ordered Ga₁.₅Al₀.₅O₃ [R3, No. 146] by HSE06 -> theoretical E_g^dir 5.48 eV, density ρ 5.91 g cm⁻³, signed distance to the hull of all other phases (positive above) 27 meV/atom; vs expt.: Ga1.5Al0.5O3 (alloy, monoclinic beta, C2/m): band gap 5.15 eV (film, XPS energy loss onset)
KBe2F5 [C2/c] by r2SCAN+rVV10 -> magnetic moment 0.00 μ_B/atom